Calculated properties

r2SCAN+rVV10 run on (01-12)-oriented SrCd2Sb2 surface (No. 164) finished: γ_surf = 0.6 J m-2
rVV10 run on cubic SiB6 (remark: from a calculation that gave no moduli) finished: elastic stiffness constant C11 = 399 GPa, elastic stiffness constant C12 = 22.1 GPa, elastic stiffness constant C13 = 22.1 GPa, elastic stiffness constant C33 = 399 GPa, elastic stiffness constant C44 = -5.7 GPa, elastic stiffness constant C66 = -5.7 GPa
DFT-LDA run on theta-Al2O3, point defect Mg_Al (6-fold site), 1 in 12 (remark: doubtful) finished: cell spin magnetic moment = 0.497 μ_B, max. atomic spin moment ms = 0.109 μ_B
r²SCAN run on PdCu3 (R-3m) finished: compression modulus = 168 GPa
r²SCAN run on MnPt2 (No. 63) finished: DOS(EF) = 0.62 per eV per atom
r²SCAN run on LiYPt2Ge2 (No. 164) finished: Vzz at the Li nucleus = 0.03 ×10²¹ V/m², Vzz at the Y nucleus = -2.37 ×10²¹ V/m², ηQ(Y) = 0.00, Vzz at the Ge nucleus = 10.8 ×10²¹ V/m², ηQ(Ge) = 0.00, abs(CQ) for Ge = 51.1 MHz
r²SCAN run on Eu2Rh5B4 (No. 69) finished: real part of the dielectric function at 633 nm = -0.06, Im(ε) at 633 nm = 21
r2SCAN+rVV10 run on Zr3GeO8(101) grown on Au(111) (remark: this method missed its lab check) finished: film's out-of-plane static permittivity = 26.4
r²SCAN run on Cs2KCoH6 (Fm-3m) finished: calculated bandgap energy = 2.2 eV
r²SCAN run on MgCd3Ge2O8 (No. 166) finished: cell volume per atom = 12 Å³ per atom
r2SCAN+rVV10 run on K2NaRuCl6 (No. 12) finished: me* = 4.00 m₀
r2SCAN+rVV10 run on C4H10NO5P (No. 2) finished: first-neighbor distance r(H–N) = 1.03 Å, first-neighbor distance r(C–H) = 1.08 Å, first-neighbor distance r(C–O) = 1.21 Å, first-neighbor distance r(P–O) = 1.47 Å
HSE run on AuAsO4 (C2/c) finished: calculated Eg (direct) = 3.79 eV, calculated band-gap energy (incl. SOC) = 3.76 eV, calculated lowest direct energy gap with spin–orbit effects = 3.83 eV
r²SCAN run on NiPd3Al4 (P4/mmm) (remark: metallic, and in good metals electrons carry most of the heat) finished: B/G = 2.73, vl = 5.89 km/s, shear-wave speed cs = 2.92 km/s, vm = 3.28 km/s, TD = 409 K, minimum phonon thermal conductivity = 1.1 W/mK
r²SCAN run on ordered AgTe0.5S0.5 (No. 4) finished: me*[010] = 0.28 m₀, effective mass of electrons at an angle of 21° to [101] = 0.37 m₀, effective mass of electrons at an angle of 19° to [10−1] = 0.59 m₀
r2SCAN with HSE06 band edges run on HoTaO4 (C2/c), Zr on Ho's site, in the growth that favours it most finished: charge-state +1 formation energy (EF at the VB maximum) = -4.04 eV, charge-state -1 formation energy (EF at the VB maximum) = 6.21 eV
r²SCAN run on SrSi6 (No. 63) finished: (ρλ)_max (worst transport axis) = 64.7 ×10⁻¹⁶ Ω m²
r²SCAN run on Ir3Pt (No. 123) finished: bare plasma frequency ωpl = 8.04 eV, vF,rms = 5.93 ×10⁵ m/s, ρ0λ product = 4.84 ×10⁻¹⁶ Ω m², minimum plasma frequency = 7.21 eV, max. plasma freq. = 8.43 eV, ρλ along the most favorable axis = 4.32 ×10⁻¹⁶ Ω m²
r2SCAN+rVV10 run on C10H14ClN5O4 (No. 11) finished: Vzz at the Cl nucleus = 3.33 ×10²¹ V/m², ηQ(Cl) = 0.48, abs(CQ) for Cl = 6.58 MHz, position of the highest-frequency peak in the chlorine NQR spectrum = 3.42 MHz
r2SCANh run on BN (F-43m) finished: isotropic shear modulus = 412 GPa, orientation-averaged Young's modulus = 921 GPa, ν_iso = 0.117, elastic stiffness constant C11 = 841 GPa, elastic stiffness constant C12 = 181 GPa, elastic stiffness constant C13 = 181 GPa; vs measured: shear modulus 405 GPa (cubic (c-BN)), Young's modulus 890 GPa (cubic, polycrystal, sintered single-phase compact), Poisson's ratio 0.15 (cubic), C11 820 GPa (cubic, 298 K), C12 190 GPa
r²SCAN run on α-NaAlO2 (No. 166), at 300 K finished: cutoff frequency for 50% of the phonon heat transport in 100 nm grains = 230 cm^-1, cutoff frequency for 90% of the phonon heat transport in 100 nm grains = 441 cm^-1
r²SCAN run on Cr4AlC2P (No. 187) finished: bare plasma frequency ωpl = 1.60 eV, vF,rms = 1.49 ×10⁵ m/s, ρ0λ product = 30.8 ×10⁻¹⁶ Ω m², minimum plasma frequency = 1.32 eV, max. plasma freq. = 1.72 eV, ρλ along the most favorable axis = 27.1 ×10⁻¹⁶ Ω m²
r²SCAN run on CrMnIr2 (P4/mmm) finished: mean Bader effective charge QB of Cr = 0.98 e, mean Bader effective charge QB of Mn = 0.80 e, mean Bader effective charge QB of Ir = -0.89 e
r²SCAN run on TiCoBi (No. 216) finished: ΔHf = -0.3 eV atom⁻¹
HSE run on BiPS4 (No. 73), point defect V_S, site 16f at 0.1 0.11 0.5 (remark: further charges may be stable) finished: charge-state transition level (2+/0) referenced to the VBM = 1.27 eV, charge-state transition level (2+/0) under the CBM = 1.02 eV
r2SCAN+rVV10 run on Ta2PtTe6 (No. 12) finished: unscreened free-electron (Drude) plasma energy = 2.36 eV, smallest principal value of unscreened ħω_p = 1.22 eV, position of the lowest plasmon resonance = 18.33 eV, opaque-surface solar absorptance α_sol = 58 %, VLT (10 nm film) = 42 %, hyperbolic bandwidth = 0.00 eV
r2SCAN+rVV10 run on HfSnPtSe3S3 (No. 1) finished: density ρ = 6.428 g/cm3, mean nearest-neighbour distance = 2.471 Å, unit-cell parameter a = 6.165 Å, lattice constant b = 6.303 Å, c lattice constant = 6.307 Å, S–neighbour distance averaged over the 3 closest atoms = 2.515 Å
r2SCAN+DMFT at 600 K with J = 0.66 eV and a fixed double counting run on Mn3AlC (No. 221), j: 0.66, double counting: fixed, bands: r2scan, kelvin: 600 finished: magnetic-ion share of the DMFT DOS at the gap edge where that share is smaller (0 if gapless or if a wide band sets the gap) = 0.00 %
r2SCAN+rVV10 and HSE06 run on BaMnS2 (No. 62) finished: centre of the most intense infrared absorption band = 302 cm^-1, integrated intensity of the strongest infrared absorption band = 328 km/mol, summed IR intensity ΣI_IR = 1284 km/mol, highest polar LO phonon frequency = 411 cm^-1
r2SCAN+rVV10 run on C14H12N4O4 (No. 2) finished: effective hole mass 21° away from the [11−1] direction = 6.7 m₀, effective hole mass 17° away from the [1−10] direction = 10 m₀, effective hole mass 17° away from the [111] direction = 14 m₀
r2SCAN+rVV10 run on NaNdTe2 (No. 166) (remark: 4f levels left out) finished: calculated bandgap energy = 1.4 eV
BEEF-vdW run on MgCd3PdPtCu6 (R3m) finished: density of states N(E) averaged over approximately EF ± 0.4 eV = 0.299 states/eV per atom